Q: What does r2SCAN+U give for CaCrF4 in I4/mcm, tetragonal?
A: The magnetization M is 0.7 μ_B/atom.

Task: estimate the r2SCAN meta-GGA result for Fe7Ni5 in P4/mmm, tetragonal.
Answer: mass per unit volume 8.38 g/cc, decomposition energy (negative if stable) 15 meV per atom, E_coh 4.74 eV per atom and density of states at the Fermi level 0.64 per eV per atom

Task: estimate the HSE06 hybrid DFT result for C6H2O2Br4 in P21/c.
Answer: calculated E_g (direct) 3.85 eV and calculated E_g^SOC 3.65 eV

Task: estimate the r2SCAN meta-GGA result for Sr3Au2In in P4/mmm, tetragonal.
Answer: DOS at the Fermi level 0.57 per eV per atom

Q: What does DFT (PBEsol) give for CaZn2As2 in P-3m1 (-2% biaxial strain in the (0001) plane)?
A: The unit-cell edge length a is 4.042 Å, the cell parameter along the c axis is 6.994 Å, the mass per unit volume is 5.381 g/cc, the average nearest-neighbor distance ⟨d_NN⟩ is 2.564 Å, the minimum distance from Zn to its nearest neighbors is 2.469 Å and the longest Zn–X distance (X = first-shell neighbor) is 2.592 Å.
Measurements on unstrained CaZn2As2 (CaAl2Si2 type, P-3m1) find a density of 5.06 g/cm³ (X-ray density, X-ray diffraction). Measurements on unstrained CaZn2As2 (P-3m1) find a = 4.162, c = 7.01 Å (diffraction).

Task: estimate the r2SCAN meta-GGA result for a neutral gallium vacancy in CuAu-I GaAlAs2 (Ga-rich).
Answer: defect formation enthalpy ΔH_f 4.1 eV

Q: What does r2SCAN+U+rVV10 give for Al2TiI2Br6 in C2/m?
A: The size of the spin moment per titanium atom with spin-orbit interaction included is 1.63 μB.

Q: What does HSE06 hybrid DFT give for B on Si's site next to interstitial O in 4H-SiC in P63mc (remark: B_Si–O_i can rearrange into a lower defect)?
A: The complex binding energy ((B_{Si}-O_{i}) (q = 0) formed from B_{Si} (q = -1) + O_{i} (q = +1), positive means attraction) is 1.79 eV and the complex binding energy ((B_{Si}-O_{i}) (q = -1) formed from B_{Si} (q = -1) + O_{i} (q = 0), positive means attraction) is 1.15 eV.

Q: What does DFT (PBEsol) give for TaFeNi2 in P4/mmm, tetragonal?
A: The mean atomic volume is 12 Å^3/atom.

Task: estimate the vdW-DF2 result for SrLaAg2P2 in P-3m1, trigonal (remark: doubtful: it includes the strain energy of another functional's geometry).
Answer: ΔH_f -0.7 eV per atom

Task: estimate the r2SCAN meta-GGA result for Mg2Ni6B in Fm-3m, cubic.
Answer: bulk modulus 166 GPa

Q: What does r2SCAN meta-GGA give for Hf2Nb2WC5 in R3m (+1.6% biaxial strain in the (0001) plane, other dimensions held)?
A: The calculated bandgap energy is 0.0 eV.

Q: What does HSE06 hybrid DFT give for InGa3Al2Sb6 in C2, monoclinic?
A: The calculated maximum gap around the Fermi energy is 1.049 eV and the calculated energy of the lowest unoccupied state relative to the highest occupied state is 1.049 eV.

Task: estimate the r2SCAN meta-GGA result for MnNi6In in P4/mmm, tetragonal.
Answer: 3d-projected local density of states at the Fermi level per eV per manganese atom 0.23, 3d-projected local density of states at the Fermi level per eV per nickel atom 0.55, 5s-projected local density of states at the Fermi level per eV per indium atom 0.057 and 5p-projected local density of states at the Fermi level per eV per indium atom 0.20

Q: What does HSE06 + SOC give for Al0.625Ga0.375N/In0.125Ga0.875N on GaN(0001) (remark: this method failed a lab check: barrier for holes)?
A: The valence band offset (Al0.625Ga0.375N relative to In0.125Ga0.875N) is -0.500 eV.

Task: estimate the r2SCAN+U result for K2BaPu2O7 in I4/mmm, tetragonal.
Answer: convex hull distance ΔE_hull 6 meV per atom and mass per unit volume 6.56 g/cc